Simulation summary

## ordered CsI0.25Cl0.75 in Im-3m, No. 229
PBE results
hole eff. mass (directional harmonic avg.): 0.949 m_e
Voigt–Reuss–Hill shear modulus: 8.88 GPa
VRH-averaged elastic modulus E: 22.93 GPa
E_mix (ref. CsCl and CsI, both Pm-3m): 43.04 meV atom⁻¹
Poisson's ratio from the Hill-averaged bulk and shear moduli: 0.291
vL (polycrystal): 2.713 km s⁻¹

## Ra4Sr2Al9 in R-3m, No. 166
r²SCAN results
heat of formation: -0.19 eV per atom

## wurtzite BN
PBEsol results
unit-cell parameter a: 2.542 Å
c-axis lattice parameter: 4.205 Å
ρ: 3.502 g/cm3
mean distance to the closest neighbouring atom: 1.560 Å
shortest B–neighbor distance in the first coordination shell: 1.560 Å
largest B–ligand distance in the first coordination shell: 1.575 Å
experimental value: a = 2.55 Å (wurtzite, 300 K), density 3.454 g/cm³ (wurtzite, calculated from X-ray data)

## anatase TiO2, at p = 1.5 GPa
GFN1-xTB (tight binding) results
volume per atom: 10.1 Å³/atom
experimental value: TiO2 (I41/amd) at ambient pressure: volume 12.01 Å³/atom (diffraction)

## TiNb3 in Cmcm
isotropic Eliashberg theory in PBEsol results
Tc (isotropic Migdal–Eliashberg): 14.4 K
experimental value: Nb0.75Ti0.25 (alloy, bcc, Im-3m): superconducting temperature 10 K

## SbOCl5 in P-1, No. 2
r2SCAN+D4 results
heat of formation: -0.73 eV per atom

## In3GaP3As in R3m, No. 160
PBEsol results
remark: doubtful: the gap is so narrow that the bands may be crossed or inverted
theoretical minimum vertical band gap: 0.087 eV

## KO in P63/mmc, No. 194
GW (G0W0@PBE) results
theoretical band gap: 5.10 eV